DFT results

| Formula | Space group | System | Functional | Result | experimental value |
|---|---|---|---|---|---|
| CsCl-type thallium iodide (TlI) | - | - | r2SCAN+rVV10 | heat capacity Cv at 50 K 42.6 J/(mol K); heat capacity Cv at 100 K 47.8 J/(mol K); heat capacity Cv at 200 K 49.4 J/(mol K); heat capacity Cv at 298 K 49.6 J/(mol K); heat capacity Cv at 600 K 49.8 J/(mol K); heat capacity Cv at 1000 K 49.8 J/(mol K) | TlI (Cmcm): heat capacity = 52.51 J/(mol K) (298 K) |
| C2H8Cl2MnN4O2 | Iba2 | - | r2SCAN+rVV10 | heat capacity Cv at 50 K 61 J/(mol K); heat capacity Cv at 100 K 124 J/(mol K); heat capacity Cv at 200 K 192 J/(mol K); heat capacity Cv at 298 K 238 J/(mol K); heat capacity Cv at 600 K 323 J/(mol K); heat capacity Cv at 1000 K 378 J/(mol K) | - |
| Ag3Co6Ru | P3m1 | - | PBEsol+DMFT | Sommerfeld coefficient γ 124.5 mJ/(mol K²) | - |
| Al4Pd6Sr | P-6m2 | - | r2SCAN meta-GGA | energy above the convex hull 31 meV/atom; crystal binding energy relative to isolated atoms 4.54 eV atom⁻¹; N(EF) 0.37 per eV per atom; unrenormalised electronic heat capacity coefficient 9.7 mJ/(mol K²); density ρ 7.59 g cm⁻³ | - |
| FeGe3La | I4mm | - | PBEsol+DMFT | Sommerfeld coefficient γ 6.750 mJ/(mol K²) | - |
| F9KZn3 | P6/mmm | - | r2SCAN meta-GGA | energy above the convex hull 39 meV/atom; crystal binding energy relative to isolated atoms 3.28 eV atom⁻¹; N(EF) 0.36 per eV per atom; unrenormalised electronic heat capacity coefficient 10.9 mJ/(mol K²); density ρ 3.78 g cm⁻³ | - |
| Ir2PtNi | Pmm2 | - | PBEsol+DMFT | Sommerfeld coefficient γ 12.288 mJ/(mol K²) | - |
| NaTbO2 | I41/amd | - | r2SCAN meta-GGA | heat capacity Cv at 50 K 15.2 J/(mol K); heat capacity Cv at 100 K 38.8 J/(mol K); heat capacity Cv at 200 K 70.8 J/(mol K); heat capacity Cv at 298 K 84.0 J/(mol K); heat capacity Cv at 600 K 95.2 J/(mol K); heat capacity Cv at 1000 K 98.0 J/(mol K) | - |
| InN3Sc2 | P-3m1 | - | PET-OMAD-S (machine-learned potential) | minimum optical phonon frequency ω_min at the Γ point (imaginary modes negative) 124.6 cm⁻¹; orientation-averaged linear thermal expansion coefficient αL(300 K) 8.914 ppm/K; CTE perpendicular to c at room temperature 7.017 ppm/K; linear thermal expansion coefficient parallel to the c axis at room temperature 12.71 ppm/K; mean Gruneisen parameter ⟨γ⟩ (300 K) 1.846; Cp at room temperature 120.48 J/(mol K) | - |
| Cu17In2 | R-3m | - | r2SCAN meta-GGA | energy above the convex hull 82 meV/atom; crystal binding energy relative to isolated atoms 3.67 eV atom⁻¹; N(EF) 0.32 per eV per atom; unrenormalised electronic heat capacity coefficient 14.2 mJ/(mol K²); density ρ 8.85 g cm⁻³ | - |
| LaPd2Si2 | I4/mmm | - | r2SCAN meta-GGA | superconducting pairing gap 0.048 meV; London length λL 45 nm; superconducting coherence length 2000 nm; γ (with electron-phonon mass enhancement) 7.3 mJ/(K² mol of formula units); N(EF) for both spins 0.44 per eV per atom; free-carrier plasma frequency 5.2 eV | Sommerfeld coefficient = 6 mJ/(mol K²) (at a low temperature, from the heat capacity) |
| WPt12Sn3 | P4/mmm | - | r2SCAN meta-GGA | energy above the convex hull 50 meV/atom; crystal binding energy relative to isolated atoms 5.69 eV atom⁻¹; N(EF) 0.39 per eV per atom; unrenormalised electronic heat capacity coefficient 14.9 mJ/(mol K²); density ρ 18.57 g cm⁻³ | - |
| As2HfMn2 | I4/mmm | biaxially strained by -1% in the (110) plane | PBEsol+DMFT | Sommerfeld coefficient γ 13.290 mJ/(mol K²) | - |
| Ba2O6TeZn | Fm-3m | - | DFT (PBEsol) | minimum optical phonon frequency ω_min at the Γ point (imaginary modes negative) 99.93 cm⁻¹; orientation-averaged linear thermal expansion coefficient αL(300 K) 12.82 ppm/K; mean Gruneisen parameter ⟨γ⟩ (300 K) 1.974; Cp at room temperature 211.6 J/(mol K); S(298.15 K) 244.1 J/(mol K) | - |
| Na3NbSe6Tl2 | C2/m | - | r2SCAN+rVV10 | energy above the convex hull 23 meV/atom; crystal binding energy relative to isolated atoms 3.46 eV atom⁻¹; N(EF) 0.13 per eV per atom; unrenormalised electronic heat capacity coefficient 3.8 mJ/(mol K²); density ρ 5.91 g cm⁻³; E_form (SOC) -0.858 eV atom⁻¹ | - |
| Ga3IrZr2 | P63/mmc | - | r2SCAN meta-GGA | energy above the convex hull 56 meV/atom; crystal binding energy relative to isolated atoms 5.24 eV atom⁻¹; N(EF) 0.59 per eV per atom; unrenormalised electronic heat capacity coefficient 8.40 mJ/(mol K²); density ρ 9.67 g cm⁻³; E_form (SOC) -0.733 eV atom⁻¹ | - |